wurtzite indium mononitride (P63mc, hexagonal), +3.6% [11-20] uniaxial strain, lateral dimensions fixed | DFT (PBE) | computed electronic band gap 0.0 eV [measured: unstrained InN (P63mc): band gap = 0.7 eV (photoluminescence)]
defect chalcopyrite zinc gallium sulfide | hybrid DFT (HSE06) | computed electronic band gap 3.5 eV
wurtzite magnesium monoxide, uniaxially strained by -0.8% along [1-100] | PBE0@PBE | computed electronic band gap 5.8 eV [measured: unstrained MgO (magnesia, Fm-3m): band gap = 7.8 eV]
NiAs-type SnCu (P63/mmc), (11-20) surface, 6.2 Å film | DFT (PBE) | computed electronic band gap 0.0 eV
alpha-CdSO4 (Pmn21) | DD-r²SCANH with spin-orbit coupling | computed electronic band gap 7.4 eV
orthorhombic barium difluoride | DD-r²SCANH with spin-orbit coupling | computed electronic band gap 11.9 eV [measured: BaF2 (Fm-3m): band gap = 10.5 eV]
alpha-boric oxide (P3121, trigonal) | DD-r²SCANH | computed electronic band gap 11.1 eV [measured: band gap = 9.0 eV (α, hexagonal)]
carborundum (SiC) (P-6m2, hexagonal), +2% [1-100] uniaxial strain, lateral dimensions fixed | GFN1-xTB (tight binding) | computed electronic band gap 2.2 eV [measured: unstrained SiC (phase not stated): band gap = 2.3 eV (298 K, one of two polymorphs)]
Li2MgSnSe4 (I-42m) | hybrid DFT (HSE06) | computed electronic band gap 2.5 eV [measured: Li2MgSnSe4 (orthorhombic): band gap = 2.62 eV]
AgPbMgF5 (C2/c, monoclinic) | DFT (r2SCAN) | computed electronic band gap 2.2 eV
AlBAs2 (P-4m2, tetragonal), +2% biaxial strain in (001), no Poisson relaxation | HSE06@PBE | computed electronic band gap 1.4 eV
ordered ZnS0.1Se0.8Te0.1 (Cm, monoclinic) | DFT (PBEsol) | computed electronic band gap 0.9 eV
SrCa2H4Te (P4/mmm, tetragonal), start: r²SCAN | GW (G₀W₀@r²SCAN) | computed electronic band gap 1.9 eV
BaAtI (P4/nmm, tetragonal) | G0W0 with spin-orbit coupling | computed electronic band gap 4.0 eV
YAl3N4 (P3m1), on the lattice of ScAl3N4 | DFT (PBEsol) | computed electronic band gap 2.4 eV
WTaSi (Ima2, orthorhombic) | DFT (PBEsol) | computed electronic band gap 0.0 eV